With TM, we obtain for L21 SnMnCu2 (collinear uudd ordering) a magnetic moment of 0.00 μB/atom. In experiments on SnMnCu2 (Fm-3m), the saturation moment per atom is 1.028 μB (saturation magnetisation).
Calculations on cubic AlRu8Mn6Tc8V2Si7 (space group No. 225) with DFT (r2SCAN) yield a magnetic moment of 0.00 μB/atom.
With r²SCAN+rVV10, we obtain for hexagonal K2Pb3C3O9F2 (space group No. 194) a magnetic moment of 0.00 μB/atom.
Calculations on tetragonal Th3Ge2 (space group No. 127) with DFT (r2SCAN) yield a magnetic moment of 0.00 μB/atom.